Calculated properties

[r2SCAN+rVV10] tetragonal BaMn2P2 [I4/mmm, #139]: largest atom-resolved magnetic moment = 3.66 Bohr magnetons, saturation magnetic polarisation J_s = 0.00 T, E(lowest non-FM order) − E(FM) = -504.3 meV per magnetic atom; vs experiment: ordered moment = 4.2 μB (ThCr2Si2-type tetragonal, powder, for Mn, neutron diffraction)